DFT results

With r2SCAN, we obtain for Y5AuGa2 [I4/mcm] an Im ε$_{inter}$ at ħω = 0.5 eV of 72, an Im ε$_{inter}$ at ħω = 0.75 eV of 45, an Im ε$_{inter}$ at ħω = 1 eV of 36, an Im ε$_{inter}$ at ħω = 1.25 eV of 28, an Im ε$_{inter}$ at ħω = 1.5 eV of 26 and an Im ε$_{inter}$ at ħω = 2 eV of 12. Calculations on D03 triiron aluminide with B3LYP yield an E$_{f}$ of -0.1 eV per atom. Experiment gives Fe3Al (Fm-3m) a formation enthalpy of -78 kJ/mol, or -0.202 eV/atom (assessed experimental data). With r²SCAN+rVV10, we obtain for C$_{24}$H$_{16}$CoN$_{10}$Se$_{2}$ [P-1, no. 2] a mean Co Bader volume of 9.3 Å3, a mean C Bader volume of 10.4 Å3, a mean N Bader volume of 13.3 Å3, a mean H Bader volume of 6.4 Å3 and a mean Se Bader volume of 41.1 Å3. With HSE06, we obtain for ordered Ga$_{0.2}$Al$_{0.8}$P$_{0.4}$As$_{0.6}$ [I-4m2, no. 119] an E$_{f}$ of -0.6 eV per atom. Calculations on Cs$_{2}$LiSb [Cmcm, no. 63] with revTPSS yield a strong-absorption onset (α = 10 μm⁻¹) of 1.824 eV, a reflectance at 589 nm of 36.99 %, a refractive index at a wavelength of 589 nm of 3.453, a k at 589 nm of 1.445, a refractive index at a wavelength of 193 nm of 1.002 and a k at 193 nm of 0.844. With r²SCAN+U, we obtain for Mg$_{2}$MnTeO$_{6}$ [R3, no. 146] a total magnetic moment per atom of 0.0 μB per atom. Calculations on Y$_{3}$Mg$_{3}$CuGa$_{2}$ [P-62m, no. 189] with r2SCAN yield an Im ε$_{inter}$ at ħω = 0.5 eV of 57, an Im ε$_{inter}$ at ħω = 0.75 eV of 38, an Im ε$_{inter}$ at ħω = 1 eV of 31, an Im ε$_{inter}$ at ħω = 1.25 eV of 29, an Im ε$_{inter}$ at ħω = 1.5 eV of 27 and an Im ε$_{inter}$ at ħω = 2 eV of 22. With r²SCAN+rVV10, we obtain for Lu$_{6}$MoSb$_{2}$ [P-62m, no. 189] a wavelength at the reflectance minimum of 390 nm and a R at the reflectance dip of 38 %. With optB88-vdW, we obtain for the point defect $\mathrm{Fe_{Li}}$ (site 1 of 2) in hexagonal lithium peroxide [P6$_{3}$/mmc, no. 194] (1 out of 36) a total magnetization of the cell of 3 μ_B and a largest on-site spin moment of 2.968 μ_B. Calculations on Y$_{3}$PdZn [Fmmm, no. 69] with r2SCAN yield an E$_{f}$ of -0.5 eV per atom. With r²SCAN with HSE06 band edges, we obtain for the point defect $\mathrm{Nb_{Ti}}$ in Rb$_{2}$Cu$_{2}$TiS$_{4}$ [P4$_{2}$/mcm, no. 132] (under the most favorable growth conditions for the defect) (remark: further charges may be stable) a defect formation energy of the +1 charge state for E$_{F}$ at the valence band edge of -0.72 eV. With PBEsol, we obtain for Lu$_{2}$CS [P6$_{3}$/mmc, no. 194] (constrained to the Sc$_{2}$CS lattice) a ρ(300 K) of 26 μΩ cm. Calculations on Bi substituting for P in chalcopyrite CdSnP2 [I-42d] (1 in 16) with MS1 (remark: doubtful: it includes the strain energy of another functional's geometry) yield a substitutional energy of 0.8 eV. With r2SCAN, we obtain for Li$_{4}$(OH)$_{3}$Br [P2$_{1}$/m, no. 11] a single-axis rms displacement u$_{rms}$ (Li, 298 K) of 0.147 Å, a single-axis rms displacement u$_{rms}$ (O, 298 K) of 0.135 Å, a single-axis rms displacement u$_{rms}$ (H, 298 K) of 0.200 Å and a single-axis rms displacement u$_{rms}$ (Br, 298 K) of 0.150 Å. With r2SCAN, we obtain for Ti2VAl [Fm-3m] (remark: metallic, and in good metals electrons carry most of the heat) a Pugh ratio (K/G) of 1.93, a longitudinal sound velocity of 6.72 km/s, a v$_{t}$ of 3.72 km/s, a mean acoustic wave velocity of 4.14 km/s, a Debye characteristic temperature of 489 K and a lower limit of lattice thermal conductivity of 1.2 W m-1 K-1. With r²SCAN shifted to the HSE06 gap + SOC, we obtain for BaPbAl$_{4}$O$_{8}$ [Imm2, no. 44] a direct-transition absorption onset at α = 1 × 10⁴ cm⁻¹ of 5.18 eV, a theoretical absorption onset relative to the band gap of 0.02 eV, a direct-transition absorption onset at α = 10 × 10⁴ cm⁻¹ of 5.19 eV, a direct absorption coefficient at 589 nm of 0.00 per μm and a theoretical maximum power conversion efficiency of a 0.5 μm thick solar cell from direct absorption of 0.0 %. With r2SCAN, we obtain for Gd$_{2}$GaGe [Amm2, no. 38] a Ge quadrupolar coupling constant C$_{Q}$ (absolute value) of 28.9 MHz and a highest nuclear quadrupole resonance frequency of germanium of 4.70 MHz. Calculations on Hf$_{2}$Co$_{2}$Ni [Immm, no. 71] with r2SCAN yield a ρλ figure of merit along the worst transport axis of 19.7 ×10⁻¹⁶ Ω m². With r2SCAN, we obtain for V$_{2}$IrC [R3m, no. 160] a n(V 3d) per atom summed over filled states of 3.9, a V 3d-band center vs. E$_{F}$ (occupied states) of -2.82 eV, a n(Ir 5d) per atom summed over filled states of 7.8, an Ir 5d-band center vs. E$_{F}$ (occupied states) of -3.39 eV, a n(C 2p) per atom summed over filled states of 3.3 and a C 2p-band center vs. E$_{F}$ (occupied states) of -4.74 eV. With r2SCAN, we obtain for aluminum antimonate [P2$_{1}$/c, no. 14] an average of the 6 shortest interatomic distances from the Al site of 1.927 Å. With r2SCAN, we obtain for ordered Ba$_{0.25}$Sr$_{0.5}$Ca$_{0.25}$Se [P2/m, no. 10] a lowest zone-centre optic mode frequency (negative when imaginary) of 65.29 cm-1. Calculations on WCu$_{5}$ [R32, no. 155] with PBEsol yield a total magnetic moment per atom of 0.1 μB per atom. Calculations on Sc$_{4}$Ru$_{3}$Ir [I4/mmm, no. 139] with r2SCAN yield a d$_{NN}$(Sc–Ru) of 2.76 Å and a d$_{NN}$(Sc–Ir) of 2.78 Å. With r2SCAN, we obtain for HfNb$_{3}$C$_{4}$ [Pm-3m, no. 221] a B$_{0}$ of 295 GPa. Calculations on CsRbNaSb [P-3m1] with r²SCAN+rVV10 yield an E$_{f}$ of -0.6 eV per atom. Calculations on TlMgInI$_{2}$Br$_{4}$ [C2, no. 5] with PET-OMAD-S+D3(BJ) (machine-learned potential) yield a volume of 33 Å³/atom. With r2SCAN, we obtain for Y4Ga2O9 [Pbcn] a mean Y Bader volume of 12.5 Å3, a mean Ga Bader volume of 7.8 Å3 and a mean O Bader volume of 13.7 Å3. With r2SCAN, we obtain for PdCuAu$_{14}$ [P4/mmm, no. 123] a small-sphere absorption in water over the 400–700 nm range of 30 μm²/μm³ and a small-sphere absorption in water over the 700–1350 nm range of 2.3 μm²/μm³. Calculations on Cu2SnS3 [Imm2] with r2SCAN yield a B$_{0}$ of 74 GPa. With r2SCAN, we obtain for a (001)-oriented surface of Tc$_{4}$N [C2/m, no. 12] a work function Φ of 5.0 eV. Calculations on SiOSe [I2$_{1}$2$_{1}$2$_{1}$, no. 24] with r²SCAN+rVV10 yield a B$_{0}$ of 36 GPa. With r2SCAN, we obtain for L10 CrPt an Im ε$_{inter}$ at ħω = 0.5 eV of 20, an Im ε$_{inter}$ at ħω = 0.75 eV of 34, an Im ε$_{inter}$ at ħω = 1 eV of 40, an Im ε$_{inter}$ at ħω = 1.25 eV of 41, an Im ε$_{inter}$ at ħω = 1.5 eV of 31 and an Im ε$_{inter}$ at ħω = 2 eV of 19.